formula  symmetry  system  method  average volume per atom [Å³ per atom]  measured
Ti4Ni5Zn  No. 123  -  r2SCAN meta-GGA  13  -
V2Mo4Ga3C3  No. 15  -  r2SCAN meta-GGA  13  -
ZrScAg2Ga2  No. 12  -  r²SCAN+rVV10  18  -
Pt2Cu3Ga  No. 25  -  r2SCAN meta-GGA  13  -
MgNiCuZn  No. 216  5 GPa  HSE06 hybrid DFT  13  -
IrCoAl2  No. 123  -  r2SCAN meta-GGA  12  -
PdCu2Zn8  No. 44  -  r2SCAN meta-GGA  14  -
cubic calcium metasilicate perovskite  -  biaxially strained by +3% in the (110) plane  HSE06 hybrid DFT  10  unstrained CaSiO3 (P-1): volume = 13.23 Å³/atom (diffraction)
La4NiAg3  No. 25  -  r2SCAN meta-GGA  27  -
Zr2(PO4)3  No. 60  -  r2SCAN meta-GGA  15  -
EuHf(PO4)2  No. 12  -  r2SCAN meta-GGA  14  -
InGa3P3Sb  No. 156  -  SOGGA  23  -
YSc5Rh3Pd3  No. 44  -  PET-MAD-S 1.6 (machine-learned potential)  18  -
GaAlTe2  P-6m2  -  r2SCAN meta-GGA  32  -
Pt9Cu2Zn  No. 123  -  r2SCAN meta-GGA  15  -
C3H9N3O2  No. 19  -  r²SCAN+rVV10  8  -
ScRhAu2  No. 123  -  HSE06 hybrid DFT  17  -
Rh5B4  P63/mmc  -  r2SCAN meta-GGA  11  volume = 10.72 Å³/atom (diffraction)
CaSn2Sb  No. 123  -  r²SCAN+D3(BJ)  26  -
K4Ac3PuTe8  No. 166  -  r²SCAN+rVV10  40  -
Sr2CaPt4In3  No. 115  -  r2SCAN meta-GGA  24  -
C6H4Cl8N2P4  No. 14  -  r²SCAN+rVV10  18  volume = 18.60 Å³/atom (100 K, diffraction)
RhGa5  No. 140  -  r2SCAN meta-GGA  17  -
In2AlN3  P-3m1  -1.6% biaxial strain in the (0001) plane  r2SCAN meta-GGA  11  -